At the DFT (r2SCAN) level, trigonal potassium yttrium uranium oxide K$_3$YU$_2$O$_9$ (P-3m1, No. 164) shows a volume of 15.7 Å³/atom.

At the r2SCAN+SOC level, orthorhombic magnesium lanthanum nitride MgLa$_3$N (Pmmm, No. 47) (under biaxial strain of -1% in the (010) plane) shows a volume of 27.8 Å³/atom.

At the DFT (r2SCAN) level, TiRhAs (Pnma) shows a volume of 14.9 Å³/atom. When it is measured, the volume is 14.88 Å³/atom (diffraction).

At the r2SCAN+D3(BJ) level, Nb2CS2 (R-3m) shows a volume of 15.8 Å³/atom. In experiments on it, the volume is 15.76 Å³/atom (diffraction).

At the DFT (r2SCAN) level, monoclinic rubidium aluminum oxide Rb$_3$AlO$_3$ (C2/m, No. 12) shows a volume of 19.4 Å³/atom.

According to r2SCAN+U, orthorhombic LiCrSiO$_4$ (Cmcm, No. 63) has a volume of 9.4 Å³/atom.

At the HSE06+D3 level, monoclinic C$_{22}$F$_{14}$ (P2$_1$/c, No. 14) (under biaxial strain of -2% in the (010) plane) shows a volume of 11.1 Å³/atom. In experiments on unstrained C22F14 (P21/c), the volume is 11.07 Å³/atom (173 K, diffraction).

At the DFT (r2SCAN) level, monoclinic ZnGa$_4$Sn intermetallic (C2/m, No. 12) shows a volume of 20.0 Å³/atom.

At the rev-vdW-DF2 level, monoclinic tantalum telluride Ta$_2$Te$_3$ (C2/m, No. 12) shows a volume of 26.3 Å³/atom. When it is measured, the volume is 25.83 Å³/atom (diffraction).

At the SCAN+rVV10 level, Hf6FeSe2 (P-62m) shows a volume of 18.1 Å³/atom.

At the PET-OMat-S (machine-learned potential) level, Cr8Rh (I4/mmm) shows a volume of 12.0 Å³/atom.

At the r2SCAN+U level, A-site-ordered perovskite LaCu$_3$Cr$_4$O$_{12}$ shows a volume of 9.8 Å³/atom.

According to MACE-MPA-0 (machine-learned potential), Zn4Al3GaP4O4 (P1) has a volume of 15.8 Å³/atom.

At the DFT (r2SCAN) level, Nb6Mo (C2/m) shows a volume of 17.6 Å³/atom.

According to DFT (r2SCAN), Sr3SbBr3 (Pm-3m) has a volume of 38.0 Å³/atom.

According to DFT (r2SCAN), monoclinic BaAg$_2$GeF$_8$ (P2/m, No. 10) has a volume of 15.3 Å³/atom.